Computed values

compound & symmetry & functional & result & experiment \\
\hline
Heusler GdAg₂In & - & r²SCAN & volume 21.4 Å³/atom & volume = 21.12 Å³/atom (diffraction) \\
KBH₄ & R3m & r²SCAN & volume 13.9 Å³/atom & KBH4 (P42/nmc): volume = 12.01 Å³/atom (diffraction) \\
ZrMoP & P6̄2m & PBE & formation energy -1.01 eV/atom & - \\
defect chalcopyrite CdAl₂S₄ & I4̄ & r2SCAN+rVV10 & highest vibration at Γ, without the longitudinal shift 453 cm⁻¹; strongest Raman line between 120 and 400 cm⁻¹ 218 cm⁻¹; scattering efficiency of the strongest Raman line between 120 and 400 cm⁻¹ 688.0 10⁻⁹ per cm and steradian; scattering efficiency of all the Raman lines between 120 and 400 cm⁻¹, longitudinal ones aside 788.3 10⁻⁹ per cm and steradian; share of the strongest Raman line between 120 and 400 cm⁻¹ in the spectrum's area 71 % & highest zone-centre phonon = 446.9 cm⁻¹ (single crystal, Raman scattering at room temperature) \\